Computed values

Compound	Symmetry	System	Functional	Remark	Result	lab value
trigonal Ti5MoN6	#164	-	GGA-PBEsol	-	lowest zone-centre optic mode frequency (negative when imaginary) 110.3 1/cm	-
HgCdSe2	Pmn21	-	r²SCAN+rVV10	-	E_form -0.47 eV atom⁻¹	-
orthorhombic Co5Ir	#59	-	r²SCAN	-	DOS at the Fermi level (SOC included) 0.70 per eV per atom; cohesive energy per atom with spin-orbit coupling (SOC) 4.91 eV atom⁻¹	-
monoclinic Ca3Pt3Si	#12	-	r²SCAN	-	mean atomic volume 21.6 A^3/atom	-
tetragonal HfTa2Mn3	#123	-	r²SCAN	-	saturation magnetic polarisation Js 0.063 T; spin polarisation at the Fermi level -59 %	-
orthorhombic BaZn(CN2)2	#61	-	r²SCAN	-	EFG tensor eigenvalue Vzz for Ba -7.31 ×10²¹ V/m²; EFG asymmetry parameter η at the Ba site 0.41; unsigned quadrupole coupling constant (QCC) of Ba 41.7 MHz; position of the highest-frequency peak in the barium NQR spectrum 21.4 MHz; EFG tensor eigenvalue Vzz for Zn -0.97 ×10²¹ V/m²; EFG asymmetry parameter η at the Zn site 0.96	-
orthorhombic C12H12N2O2S2Zn	#43	-	r²SCAN+rVV10	-	effective mass of holes in the c direction 3.2 mₑ; mh* (∥ a) 5.9 mₑ	-
monoclinic NH4La(C2O4)(SO4)·H2O	#14	-	r²SCAN + SOC	-	spin splitting ΔEVB 0.00 meV; spin-splitting parameter α of the valence band 0.00 eV Å; magnitude of the conduction-band spin splitting 0.00 meV; linear spin-splitting coefficient of the conduction band 0.00 eV Å	-
HfZrO4	#7	V_{O}-Ta_{Hf} complex, an ordered alloy	HSE	-	metastable transition level ε(3+/2+) measured from the VBM 3.65 eV; metastable transition level ε(3+/2+) measured down from the CBM 1.94 eV; metastable transition level ε(2+/+) measured from the VBM 3.46 eV; metastable transition level ε(2+/+) measured down from the CBM 2.12 eV; metastable transition level ε(3-/4-) measured from the VBM 5.55 eV; metastable transition level ε(3-/4-) measured down from the CBM 0.03 eV	-
(11-20) C40 VSi2 surface	#181	5.3 Å film	GGA-PBEsol	-	surface energy γ 2.50 J/m²	-
orthorhombic RhInGa	#62	-	r²SCAN	-	EFG tensor eigenvalue Vzz for Rh 3.53 ×10²¹ V/m²; EFG asymmetry parameter η at the Rh site 0.93; EFG tensor eigenvalue Vzz for In -6.88 ×10²¹ V/m²; EFG asymmetry parameter η at the In site 0.33; unsigned quadrupole coupling constant (QCC) of In 128 MHz; position of the highest-frequency peak in the indium NQR spectrum 21.2 MHz	-
tetragonal Ca5Pt4Au	#123	-	r²SCAN	-	bare conduction-electron plasma energy Ep 4.50 eV; smallest principal Drude plasma energy ħω_p 4.08 eV; energy of the lowest plasmon mode 10.56 eV; Q_LSP (−ε′/ε″) at 633 nm 1.2; solar absorptance αs (opaque) 33 %; luminous transmittance of a 10 nm thick film 35 %	-
tetragonal Ni6IrZn	#123	-	r²SCAN	-	L* (CIELAB colour) 86; a* 0.00; b* 4; CIE 1976 a,b chroma 4	-
monoclinic Sc3MgN	#8	-	r²SCAN	-	E_form -0.84 eV atom⁻¹	-
hexagonal VSi2N4	#194	double counting: following, bands: pbesol, kelvin: 600	PBEsol+DMFT at 600 K, paramagnetic	-	DMFT bandgap Eg in the PM phase 0.0 eV; effective mass enhancement from dynamical mean-field theory 1.90; coefficient of the T-linear electronic heat capacity per formula unit in DMFT 15.1 mJ/(mol K²); largest PM-state long-lived site magnetic moment along one axis calculated with DMFT 0.50 μB; maximum DMFT instantaneous local moment √⟨m_z²⟩ 1.68 μB	-
CsCl-type ZrZn	-	-	r²SCAN	-	E_form -0.32 eV atom⁻¹	-
monoclinic NpBrCl2	#9	-	r²SCAN+rVV10	-	effective density of states for holes at room temperature 1.4e+20 per cm³; spacing between the uppermost valence band and the next one of like spin 0.05 eV; separation of the valence-band edges of the two spin channels 2.49 eV	-
tetragonal TaNb4C4	#87	-	r²SCAN	-	net magnetization 0.00 μ_B/atom	-
cubic Nb6SnBi	#200	-	MACE-MPA-0 (machine-learned potential)	without LO-TO splitting	top zone-centre optical mode 196 1/cm	-
tetragonal CaNiO3	#140	-	r²SCAN+U	-	Ca-3d N(EF) per eV per Ca atom 0.019; Ni-3d N(EF) per eV per Ni atom 0.16; O-2p N(EF) per eV per O atom 0.31	-
monoclinic InGa3Al4As8	#5	at 4.5 GPa	HSE	-	mean atomic volume 22.3 A^3/atom	-
monoclinic Ca2SnGeS4	#10	-	GGA-PBEsol	doubtful	average ε∞ 8.924; static refractive index n(0) averaged over directions 2.987	-
orthorhombic Ba6SrMg2Ca3	#44	-	HSE	-	mean atomic volume 49.5 A^3/atom	-
monoclinic Cu2CdGeSe2S2	#5	Cd(3d) photoemission peak, reference: cadmium, in space group 194	r²SCAN	-	binding energy EB (E_VBM = 0) 405.20 eV; core-level shift (CLS) 0.00 eV; initial-state contribution to the binding energy shift -0.86 eV; final-state relaxation component of ΔBE 0.85 eV	-
monoclinic K4Ti5(CN2)10	#12	-	r²SCAN	the magnetic order is undecided	net magnetization 0.10 μ_B/atom	-
La2CoPtN	P4/mmm	-	r²SCAN	metallic, and in good metals electrons carry most of the heat	bulk-to-shear modulus ratio 2.66; longitudinal wave speed cL 4.27 km s⁻¹; sound velocity vT (shear mode) 2.14 km s⁻¹; Debye-averaged speed of sound 2.40 km s⁻¹; TD 264 K; amorphous limit of the lattice thermal conductivity 0.65 W/m-K	-
tetragonal Zr3Ta14Mn13	#123	-	r²SCAN	-	E_form -0.09 eV atom⁻¹	-
MnV2TeO7	P-1	-	r²SCAN+U	-	elastic constant C45 0.0 GPa; elastic constant C46 -3.6 GPa; elastic constant C56 0.2 GPa	-
hexagonal Rb3Rh2Br9	#194	-	r²SCAN+rVV10	without LO-TO splitting	top zone-centre optical mode 269 1/cm	-
scheelite-type BaWO4	#88	-3% biaxial strain in the (001) plane, other dimensions held	GGA-PBEsol	-	lowest zone-centre optic mode frequency (negative when imaginary) 50.89 1/cm; average ε∞ 3.707; static refractive index n(0) averaged over directions 1.925; extraordinary minus ordinary refractive index 0.011	unstrained BaWO4 (I41/a): refractive index = 1.84
hexagonal ZrPdP	#189	-	r²SCAN	-	EFG tensor eigenvalue Vzz for Zr -4.31 ×10²¹ V/m²; EFG asymmetry parameter η at the Zr site 0.05; unsigned quadrupole coupling constant (QCC) of Zr 18.4 MHz; position of the highest-frequency peak in the zirconium NQR spectrum 5.50 MHz	-
orthorhombic RhAlCu2	#25	-	PBEsol+DMFT	-	calculated band gap Eg 0.00 eV	-